Simulation summary

We ran EAM (force field) on Zr2Ni [I4/mcm] and found that its average volume per atom is 17.8 Å³/atom. Measurements on it find a volume of 18.32 Å³/atom (diffraction).
We ran r2SCAN+rVV10 on rhombohedral Na1 O3 Ta1 [R-3c] and found that its average volume per atom is 11.7 Å³/atom. When Na1 O3 Ta1 (Pnma) is measured, the volume is 11.74 Å³/atom (diffraction).
We ran r2SCAN+rVV10 on monoclinic O6 P2 Sr1 [P2_1/c] and found that its average volume per atom is 14.0 Å³/atom.
When rhombohedral LaGaO3 [R-3c] is calculated with r2SCAN, the average volume per atom is 11.8 Å³/atom. In experiments on it, the volume is 11.91 Å³/atom (diffraction).
We ran r2SCAN on orthorhombic Al1 Au1 Lu1 [Pnma] and found that its average volume per atom is 19.7 Å³/atom.
When trigonal Cu1 Ga1 Ni1 [P3m1] is calculated with LDA, the average volume per atom is 11.8 Å³/atom.
We ran r2SCAN on cubic Pt1 Se1 Tl1 [P2_13] and found that its average volume per atom is 22.2 Å³/atom.
When BeTe [F-43m] is calculated with LDA, the average volume per atom is 21.5 Å³/atom.